First-principles data

quartz-type boron phosphate (P3$_1$21)
functional: r2SCAN+rVV10
atomic volume: 9.4 Å3/atom
measured: volume = 9.48 Å³/atom (diffraction)

Ca2N2H (C2/c)
functional: DFT-HSE06
atomic volume: 14.8 Å3/atom

CZTS (I$\bar{4}$)
functional: BEEF-vdW
atomic volume: 20.9 Å3/atom
measured: volume = 20.02 Å³/atom (293 K, diffraction)

GaAlLa$_2$ (C2)
functional: HSE03
atomic volume: 29.0 Å3/atom